Computed values

Within r²SCAN, orthorhombic TeSO4 (space group Ima2) is found to have an atomic volume of 15.1 Å³/atom.

Rb2Li2SiO4 (space group P-1) was studied in r²SCAN, where its atomic volume equals 14.2 Å³/atom.

Mg2SeS (space group R-3m) was studied in r²SCAN, where its atomic volume equals 19.0 Å³/atom.

C20H24Cd2Cl4N2O4 (space group P-1) was studied in r²SCAN+rVV10, where its atomic volume equals 10.8 Å³/atom.

Within r²SCAN, cubic GaLaO3 (space group Pm-3m) is found to have an atomic volume of 11.7 Å³/atom. Experimentally, GaLaO3 (Pnma) has a volume of 11.78 Å³/atom (diffraction).

Within r²SCAN+rVV10, monoclinic Ce2TlCs3Se6 (space group C2/m) is found to have an atomic volume of 34.6 Å³/atom.

Pb5SnS6 (space group C2/m) was studied in HSE06, where its atomic volume equals 26.3 Å³/atom.

Within r²SCAN+rVV10, orthorhombic ordered K0.5Na2.5P (space group Immm) is found to have an atomic volume of 28.8 Å³/atom.

Within MACE-MPA-0 (machine-learned potential), tetragonal WO3 (space group P4/ncc) (ε_biax = +1% in the (001) plane) (remark: doubtful) is found to have an atomic volume of 14.6 Å³/atom. Measurements on unstrained WO3 (P4/ncc) find a volume of 13.74 Å³/atom (diffraction).

Within r²SCAN, tetragonal AlRbO2 (space group I-42d) is found to have an atomic volume of 15.5 Å³/atom. Experiment gives AlRbO2 (Fd-3m) a volume of 15.47 Å³/atom (diffraction).

Within r²SCAN+rVV10, trigonal IrAgTlBr6 (space group P312) is found to have an atomic volume of 30.2 Å³/atom.

Within r²SCAN+D3(BJ), monoclinic C6H5AsO3 (space group P2_1/m) (under an applied pressure of 1 GPa) is found to have an atomic volume of 10.1 Å³/atom.

Within LAK, cubic perovskite MoBaO3 (-3% [111] uniaxial strain) is found to have an atomic volume of 13.5 Å³/atom.

tetragonal V3AuMg4O12 (space group I-42d) was studied in HSE06, where its atomic volume equals 11.5 Å³/atom.

Sr3Pd2Cu (space group Pnma) was studied in r²SCAN, where its atomic volume equals 27.8 Å³/atom.

Within r²SCAN+rVV10, rhombohedral NbZr3Te8 (space group R-3m) is found to have an atomic volume of 30.7 Å³/atom.